aurostibite (AuSb2): theory against experiment

Heat capacity at 300 K
- expt.: 18.5 cal/(mol K) (heat capacity, 298 K)
- expt.: 79.5 J/(mol K) (heat capacity, 298 K)
- expt.: 76.02 J/(mol K) (heat capacity, 298.15 K, adiabatic calorimetry)
- calculated, GGA-PBEsol: 74.7 J/(K mol AuSb2)
- calculated, r²SCAN: 75 J/(K mol AuSb2)
- calculated, PET-OMAD-S (machine-learned potential): 74.01 J/(K mol AuSb2)

Formation energy
- expt.: -4.65 kcal/mol, or -0.0672 eV/atom (formation enthalpy, 298 K)
- calculated, MACE-MPA-0 (machine-learned potential): -0.081 eV/atom
- calculated, GGA-PBEsol: -0.1 eV/atom
- calculated, revTPSS: -0.055 eV/atom
- calculated, PET-MAD-S 1.6 (machine-learned potential): -0.053 eV/atom
- calculated, PET-OMAD-S (machine-learned potential): -0.087 eV/atom
- calculated, r2SCAN+rVV10: -0.055 eV/atom
- calculated, r²SCAN: -0.06 eV/atom
- calculated, the RPA on formation and cohesion (on PBEsol's orbitals): -0.05 eV/atom
- calculated, GGA-PBE: -0.081 eV/atom

Entropy at 300 K
- expt.: 119.2 J/(mol K) (standard entropy, 298 K)
- expt.: 119.3 J/(mol K) (standard entropy, 298 K)
- expt.: 28.5 cal/(mol K) (standard entropy, 298 K)
- calculated, GGA-PBEsol: 134.2 J/(K mol AuSb2)
- calculated, PET-OMAD-S (machine-learned potential): 134.2 J/(K mol AuSb2)